Simulation summary

Task: estimate the DFT-r2SCAN result for Au1 Cu1 S2 Se2 (P21/m, #11) (300 K).
Answer: median speed (heat carriers along the worst direction) 1.2 km/s and median lifetime (heat carriers along the worst direction) 47 ps

Q: What does DFT-r2SCAN give for the Hf-Zr-Ag compound Hf2ZrAg (P4/mmm, #123)?
A: The interband ε2 (3 eV) is 13 and the interband ε2 (5 eV) is 6.2.

Q: What does r2SCAN+rVV10 with HSE06 band edges give for a V(Al) center in Al1 Ge1 P1 Sr2 (P21/m, #11)?
A: The transition level above valence band (+1/0) is 0.67 eV and the transition level below conduction band (+1/0) is 0.02 eV.

Task: estimate the r2SCAN shifted to the HSE06 gap result for the strontium magnesium rhenium nitride Sr3MgRe2N6 (P-3m1, #164).
Answer: computed onset above band gap 0.23 eV, onset of direct absorption at 10 per μm 3.58 eV, direct absorption at 589 nm 0.00 per μm and efficiency of an ideal solar cell 0.5 μm thick by direct absorption 12.6 %

Task: estimate the r2SCAN+rVV10 result for PdCu2Bi (P3).
Answer: volume 17.0 Å³ per atom

Q: What does r2SCAN+rVV10 give for the thallium chromium zirconium selenide Tl3Cr2ZrSe6 (C2/m, #12)?
A: The resistivity times mean free path along worst axis is 96.6 ×10⁻¹⁶ Ω m² and the spin polarisation of current is 99 %.

Task: estimate the DFT-r2SCAN result for the uranium cobalt germanide UCoGe (P63/mmc, #194).
Answer: colour CIELAB (L*) 79, colour CIELAB (a*) 0.00, colour CIELAB (b*) 3 and colour CIELAB (C*) 3

Task: estimate the SevenNet-l3i5 (machine-learned potential) result for the vanadium oxide V8O15 (P-1, #2) (+0.75% uniaxial strain parallel to [010]).
Answer: energy relative to the unstrained cell 0.293 meV/atom and uniaxial stress, positive in tension 1.341 GPa

Q: What does DFT-PBEsol give for the sodium titanium chloride Na2TiCl6 (P-3m1, #164)?
A: The hole mass (harmonic mean over directions) is 1.614 m_e.

Task: estimate the r2SCAN with HSE06 band edges result for interstitial H in La2Pd2O5 (P42/m) (in the growth that favours it most).
Answer: formation energy with Fermi level at valence band top (charge +1) -0.07 eV, formation energy with Fermi level at valence band top (charge 0) 2.46 eV and formation energy with Fermi level at valence band top (charge -1) 4.55 eV

Q: What does r2SCAN+rVV10 give for the rubidium actinium neptunium selenide Rb3Ac3NpSe8 (R-3m, #166)?
A: The energy above hull is 36 meV/atom, the cohesive energy is 4.68 eV/atom, the density is 5.38 g/cm³ and the formation energy with spin-orbit coupling is -1.969 eV/atom.

Task: estimate the r2SCAN+rVV10 result for Se6 Sn1 Te2 (C2/m, #12).
Answer: electron mass (along b) 0.19 m_e, electron mass (at 22° from [101]) 0.24 m_e and electron mass (at 19° from [10−1]) 0.42 m_e

Task: estimate the G₀W₀@PBEsol result for tetragonal Heusler Rh2FeSn.
Answer: lifetime of electrons at 2 eV by G0W0 from PBEsol 3.3 fs, inelastic mean free path of electrons at 2 eV by G0W0 from PBEsol 3.0 nm, inelastic mean free path of electrons at 5 eV by G0W0 from PBEsol 1.4 nm, lifetime of holes at 2 eV by G0W0 from PBEsol 4.4 fs, inelastic mean free path of holes at 2 eV by G0W0 from PBEsol 1.0 nm and ratio of majority to minority electrons' paths at 2 eV by G0W0 from PBEsol 5.5

Q: What does DFT-r2SCAN give for the La-Mg-Ru-Pd compound La2Mg4RuPd (Amm2, #38)?
A: The plasma frequency is 2.81 eV, the rms Fermi velocity is 3.39 ×10⁵ m/s, the resistivity times mean free path is 23.7 ×10⁻¹⁶ Ω m², the lowest plasma frequency is 1.80 eV, the highest plasma frequency is 3.64 eV and the resistivity times mean free path along best axis is 13.9 ×10⁻¹⁶ Ω m².

Q: What does r2SCAN+U give for FeO (Immm)?
A: The density is 5.84 g/cm³.
As measured, FeO (wüstite, Fm-3m) has a density of 5.9 g/cm³.

Task: estimate the r2SCAN+U+rVV10 result for the sodium thallium manganese chloride Na2TlMnCl8 (P-1, #2).
Answer: effective density of valence states at 300 K 2.1e+20 per cm³, distance to the next valence band of its spin 0.14 eV and distance to the valence top of the other spin 0.28 eV

Q: What does HSE06+SOC give for hole-type charge carriers in malayaite (CaSnSiO5)?
A: The highest power factor over relaxation time (300 K) is 15 ×10¹⁰ W/(m K² s), the highest power factor over relaxation time (600 K) is 22 ×10¹⁰ W/(m K² s) and the highest power factor over relaxation time (900 K) is 24 ×10¹⁰ W/(m K² s).

Q: What does r2SCAN+rVV10 give for Tl3Pb2NpS6 (C2/m)?
A: The sizes of spin moments (with spin-orbit coupling, Np) is 2.24 μB.

Task: estimate the r2SCAN+rVV10 result for C5H6S4 (C2/c, #15).
Answer: energy above hull 136 meV/atom, cohesive energy 4.32 eV/atom and density 1.67 g/cm³

Task: estimate the DFT-r2SCAN result for orthorhombic LaTaO4 ((100) plane strained biaxially by +3%) (remark: without LO-TO splitting).
Answer: top optical phonon 809 cm⁻¹
As measured, unstrained LaTaO4 (P21/c) has a highest zone-centre phonon of 832 cm⁻¹ (polycrystal, 97.5% dense, infrared reflectivity fit).

Q: What does DFT-r2SCAN give for Pt2AgSi4 (R-3m)?
A: The width of hyperbolic range is 0.00 eV and the mean interband ε2 from 800 to 2500 nm is 24.

Task: estimate the DFT-r2SCAN result for S1 Se1 Zn2 (P4/mmm, #123) (SL with (m, n) = (3, 3)).
Answer: density of states within about 0.4 eV of the Fermi level 0.193 states/eV per atom

Task: estimate the DFT-r2SCAN result for the scandium cobalt boride Sc3Co5B2 (P4/mbm, #127).
Answer: mean Bader charge (Sc) 1.51 e, mean Bader charge (Co) -0.68 e and mean Bader charge (B) -0.56 e

Task: estimate the DFT-r2SCAN result for the Sr-Ga-Sn compound Sr2Ga2Sn3 (C2/m, #12) (remark: metallic, and in good metals electrons carry most of the heat).
Answer: bulk over shear modulus 1.94, longitudinal sound speed 3.57 km/s, transverse sound speed 1.97 km/s, mean sound speed 2.20 km/s, Debye temperature 217 K and minimum lattice thermal conductivity 0.46 W/(m K)

Q: What does perturbation theory (r2SCAN) give for CaSn4Te5 (R-3m) (temperature: 900, bands: hse06, carriers: electrons, doping: 19)?
A: The electronic permittivity, as AMSET was given it is 24.5.

Task: estimate the DFT-PBEsol result for the palladium platinum bismuth oxide PdPtBi2O8 (P2/m, #10).
Answer: volume 12.8 Å³ per atom

Q: What does DFT-r2SCAN give for Cu2 Ge1 Se2 Te1 (Imm2, #44)?
A: The band centre from the Fermi level (filled shells, Te 5s) is -12.27 eV, the electrons per atom (filled shells, Te 5p) is 4.3, the band centre from the Fermi level (filled shells, Te 5p) is -3.91 eV, the electrons per atom (filled shells, Se 4p) is 4.7 and the band centre from the Fermi level (filled shells, Se 4p) is -4.03 eV.

Q: What does DFT-r2SCAN give for the sodium lanthanum rhodium oxide NaLa2RhO6 (P21/c, #14)?
A: The mean Bader basin volume (Na) is 7.0 Å³, the mean Bader basin volume (La) is 18.2 Å³, the mean Bader basin volume (Rh) is 9.9 Å³ and the mean Bader basin volume (O) is 13.2 Å³.

Q: What does r2SCAN+U give for Ag1 O8 S2 V1 (R-3, #148)?
A: The magnetisation is 0.16 T.

Task: estimate the DFT-r2SCAN result for the palladium tin sulfide PdSnS (P213, #198).
Answer: electronic permittivity 27.9, ionic permittivity 11.0, refractive index 5.28, birefringence 0.000, reflectance below the gap 0.464 and electronic polarisability 12.6 Å³ per formula unit

Task: estimate the DFT-r2SCAN result for the lanthanum gallium silicide La5Ga2Si (I4/mcm, #140).
Answer: net moment 0.05 μB per atom

Task: estimate the r2SCAN+rVV10 result for CoSi2(111) [Fm-3m]/Ca(111) [Fm-3m].
Answer: work of separation 2.87 J/m², shortest distance across 2.89 Å and contact potential 2.08 eV